Computed values

formula & space group & experiment & theory & remark & ω_max(Γ) [cm-1] \\
\hline
B1 LiH & - & highest zone-centre phonon 592 cm⁻¹ (zone-centre TO phonon) & PET-OMAD-S (machine-learned potential) & without LO-TO splitting & 541 \\
K2Na(SCN)3 & R3c & - & DFT-r2SCAN & without LO-TO splitting & 2137 \\
Ti2InGe & P63/mmc & - & DFT-PBEsol & without LO-TO splitting & 311 \\
ScYAl2N4 & R3m & - & PET-MAD-S 1.6 (machine-learned potential) & without LO-TO splitting & 734 \\
t-BaSnF4 & - & highest zone-centre phonon 467 cm⁻¹ (powder, Raman at ambient pressure) & r²SCAN+rVV10 & without LO-TO splitting & 457 \\
Mg2NF & I41/amd & - & DFT-HSE06 & without LO-TO splitting & 585 \\
SnS & P21/m & - & r²SCAN+rVV10 & without LO-TO splitting & 244 \\
ordered CdSe0.5Te0.5 & P-4m2 & - & DFT-PBEsol & without LO-TO splitting & 169 \\